Task: estimate the r2SCAN result for PdPt2Te4 in C2/m, no. 12.
Answer: average volume per atom 24.1 A^3/atom

Q: What does PET-OMat-S (machine-learned potential) give for HfTiN2 in Pmmn?
A: The average volume per atom is 10.8 A^3/atom.

Task: estimate the PBEsol result for Ca2BiI in P3m1.
Answer: average volume per atom 38.9 A^3/atom

Task: estimate the r2SCAN result for NbO in P4/nmm.
Answer: average volume per atom 11.6 A^3/atom
As measured, NbO (Pm-3m) has a volume of 12.44 Å³/atom (diffraction).